Computed values

We ran DFT-r2SCAN on ZrTaN<sub>2</sub> in P-6m2, No. 187 and found that its lowest optical phonon frequency at Γ (imaginary shown as negative) is 136.8 cm⁻¹, its basal-plane resistivity due to electron-phonon scattering at 300 K is 39.80 μΩ·cm, its phonon-limited electrical resistivity ρ<sub>c</sub> at 300 K is 17.60 μΩ·cm, its electron-phonon interaction constant lambda is 0.516 and its electron mean free path (EMFP) at 300 K is 5.419 nm.
We ran PET-OMAD-S (machine-learned potential) on NaFeAs in P4/nmm and found that its stiffness matrix element C44 is 25.46 GPa, its polycrystalline Poisson's ratio ν (Hill average) is 0.237, its polycrystalline longitudinal elastic wave velocity v<sub>l</sub> is 4.251 km/s, its shear sound speed (polycrystalline) is 2.495 km/s and its Debye temperature (elastic) is 319.3 K.
We ran PET-OMAD-S (machine-learned potential) on SrGaSnH in P3m1, No. 156 and found that its V/N is 21.1 Å³/atom. When it is measured, the volume is 22.59 Å³/atom (diffraction).
When AgRuO<sub>3</sub> in R-3c, No. 167 is calculated with r2SCAN+rVV10, the maximum local moment m<sub>max</sub> is 1.34 μB, the saturation magnetisation μ_0M_s is 0.00 T and the energy gain of the FM state over the most stable alternative spin configuration is -135 meV per magnetic atom.
When Sr2AsBr in No. 166 is calculated with DFT-PBEsol, the calculated band gap is 1.28 eV.
We ran DFT-r2SCAN on Th2SnN2Br in I4/mmm and found that its volumetric mass density is 8.43 g/cm3, its E<sub>compound</sub> − E<sub>competing</sub> phases is 22 meV per atom, its cohesive energy is 6.12 eV per atom and its DOS(E<sub>F</sub>) is 0.12 per eV per atom.
When berlinite-type gallium phosphate is calculated with DFT-PBE, the V/N is 13.6 Å³/atom. Measurements on GaPO4 (P3121) find a volume of 12.74 Å³/atom (293 K, diffraction).
We ran GW (G0W0@PBEsol) on cubic boron arsenide (P = 12 GPa) and found that its calculated direct band gap is 4.218 eV. In the lab, BAs (zinc blende, F-43m) at ambient pressure shows a smallest direct gap of 4.12 eV (300 K, spectroscopic ellipsometry).
When Hf<sub>2</sub>Ni<sub>2</sub>Sn in P4<sub>2</sub>/mnm, No. 136 is calculated with DFT-r2SCAN, the volumetric mass density is 11.86 g/cm3, the E<sub>compound</sub> − E<sub>competing</sub> phases is 30 meV per atom, the cohesive energy is 5.64 eV per atom and the DOS(E<sub>F</sub>) is 0.43 per eV per atom.
When CdSnSeTe in P3m1, No. 156 is calculated with DFT (LDA), the E<sub>form</sub> is -0.28 eV per atom.
When AgSn<sub>2</sub>F<sub>5</sub> in I4/mmm, No. 139 is calculated with r2SCAN+rVV10, the magnetization M is 0.00 Bohr magnetons per atom.
When calcite (calcium carbonate) is calculated with DFT-PBEsol, the lowest optical phonon frequency at Γ (imaginary shown as negative) is 98.26 cm⁻¹, the isotropic average of the lattice thermal conductivity tensor at 300 K is 3.031 W/(m K), the basal-plane (⊥ c) lattice thermal conductivity at T = 300 K is 3.006 W/(m K), the lattice thermal conductivity κ<sub>L</sub> along c at 300 K is 3.082 W/(m K) and the Tr(κ<sub>L</sub>)/3 at 300 K with zero isotopic mass variance is 3.041 W/(m K). As measured, it has a thermal conductivity of 3.4 W/(m K) (calcite, 295 K), a thermal conductivity of 4.6 W/(m K) (single crystal, in the basal plane, at 273 or 293 K) and a thermal conductivity of 5.4 W/(m K) (calcite, along c, 300 K).
When B2 cobalt aluminide in Pm-3m, No. 221 ((001)-plane biaxial strain: -1.5%) is calculated with DFT-PBEsol, the volumetric mass density is 6.443 g/cm3, the mean nearest-neighbour (NN) spacing is 2.432 Å, the distance from cobalt to the closest atom in its first coordination shell is 2.432 Å, the d<sub>max</sub> from Co to its first coordination shell is 2.432 Å and the strain perpendicular to the (001) plane is 1.495 %. Experimentally, unstrained CoAl (B2, Pm-3m) has a density of 6.14 g/cm³ (from lattice parameters).
We ran r2SCAN+D4 on arsenic pentachloride (AsCl<sub>5</sub>) in R-3m, No. 166 and found that its volumetric mass density is 2.31 g/cm3 and its E<sub>compound</sub> − E<sub>competing</sub> phases is 66 meV per atom.
When CaNiSi in Pnma, No. 62 is calculated with r2SCAN, for the best-conducting or the mean polarisation, the energy of the lowest-lying plasmon mode for the most conducting or the mean polarization is 15.12 eV.
We ran HSE06, on the structure from r2SCAN, of the electrons alone, at long wavelengths on KNa<sub>2</sub>B<sub>3</sub>O<sub>6</sub> in C2/c, No. 15 and found that its index of refraction calculated with HSE06 is 1.518 and its birefringence at the HSE06 level is 0.110.